First-principles data

Formula	Symmetry	Case	Functional	Theoretical band gap [eV]	expt.
CoSnCl6	R-3	-	HSEsol	3.39	-
BaYAgSe3	Cmcm	-	r2SCANh	2.21	-
C4H12F3FeN2O4S	#2	-	HSE06	3.99	-
Zn2Ge2P3Sb	#5	-2.4% uniaxial strain along [010]	HSE06	1.38	-
Ca2InIrO6	#14	-	HSE06	1.40	-
MgNbVO2F8	#8	+3.6% uniaxial strain along [100]	BEEF-vdW	2.60	-
RbCuAmS3	Cmcm	-	HSE06	0.00	-
α-V2O5	#59	-	an optimally tuned hybrid	3.45	optical gap 2.35 eV (layered bulk V2O5, optical measurement from earlier literature)
Sc2Si3	#44	on the lattice of Y2Si3	PBEsol	0.00	-
AuAlSi2	Pm	-	r2SCAN	0.00	-
NaMg2AlTe4	#121	-	HSE06	3.05	-
chalcopyrite ZnSiP2	#122	-	B3LYP	2.68	band gap 2.1 eV (chalcopyrite)